Simulation summary

Q: What does r²SCAN give for Ca2PbBi2O9 (space group R-3)?
A: The theoretical smallest valence-to-conduction band separation at the same k-point is 1.63 eV.

Q: What does HSE give for Cs3Bi2Cl9 (space group R3m)?
A: The theoretical smallest valence-to-conduction band separation at the same k-point is 4.57 eV.
Experimentally, Cs3Bi2Cl9 (Pnma) has a smallest direct gap of 4.42 eV (295 K, continuum onset).

Q: What does r²SCAN+U give for O6 Rb1 V2 Y1 (space group P4/mmm)?
A: The theoretical smallest valence-to-conduction band separation at the same k-point is 1.71 eV.

Q: What does r²SCAN give for Cd1 Cl1 S2 Sb1 (space group Pnma)?
A: The theoretical smallest valence-to-conduction band separation at the same k-point is 2.02 eV.